{"formula": "RhFe3", "sg": "Immm, #71", "xc": "r²SCAN", "energy above hull [meV/atom]": 17, "cohesive energy [eV/atom]": 5.01, "states at Fermi level [per eV per atom]": 0.38, "unenhanced Sommerfeld coefficient [mJ/(mol K²)]": 3.56, "density [g/cm³]": 8.90}
{"formula": "Mg2La3Ca", "sg": "P4/mmm, #123", "xc": "r²SCAN", "energy above hull [meV/atom]": 26, "cohesive energy [eV/atom]": 2.94, "states at Fermi level [per eV per atom]": 0.65, "unenhanced Sommerfeld coefficient [mJ/(mol K²)]": 9.24, "density [g/cm³]": 4.05}
{"formula": "Cr2B", "sg": "I4/mcm", "xc": "PBEsol+DMFT", "electronic heat capacity coefficient γ [mJ/(mol K²)]": 8.262, "expt.": "Cr2B (Fddd): Sommerfeld coefficient = 11.1 mJ/(mol K²) (from 2 to 10 K, from the heat capacity, on a polycrystal)"}
{"formula": "Fe2Sn(PO4)3", "sg": "R-3c", "xc": "r²SCAN+U", "remark": "Force constants that were fitted to randomly displaced supercells do give a clearly imaginary mode, which these waves may have missed", "vibrational entropy (50 K) [J/(mol K)]": 23, "vibrational entropy (100 K) [J/(mol K)]": 86, "vibrational entropy (200 K) [J/(mol K)]": 214, "vibrational entropy (298 K) [J/(mol K)]": 322, "vibrational entropy (600 K) [J/(mol K)]": 567, "vibrational entropy (1000 K) [J/(mol K)]": 776}
{"formula": "HfPdSi", "sg": "P-62m", "xc": "PET-OMAD-S (machine-learned potential)", "lowest optical phonon at the zone centre (negative if imaginary) [cm⁻¹]": 99.17, "mean linear thermal expansion coefficient at 300 K [10⁻⁶/K]": 9.366, "mean Grüneisen parameter at 300 K": 1.908, "heat capacity at constant pressure at 300 K [J/(mol K)]": 69.99, "entropy at 298.15 K [J/(mol K)]": 96.30}
{"formula": "CoGa2Al6", "sg": "P-62m", "xc": "PBEsol+DMFT", "electronic heat capacity coefficient γ [mJ/(mol K²)]": 5.517}
{"formula": "RuLa2Ba", "sg": "R3m, #160", "xc": "PBEsol+DMFT", "electronic heat capacity coefficient γ [mJ/(mol K²)]": 6.184}
{"formula": "6H-MoCr2Ba3O9", "xc": "r²SCAN, quasi-harmonic to first order, at constant pressure, with the electrons' part, if any", "heat capacity at constant pressure at 300 K by r2SCAN [J/(mol K)]": 302}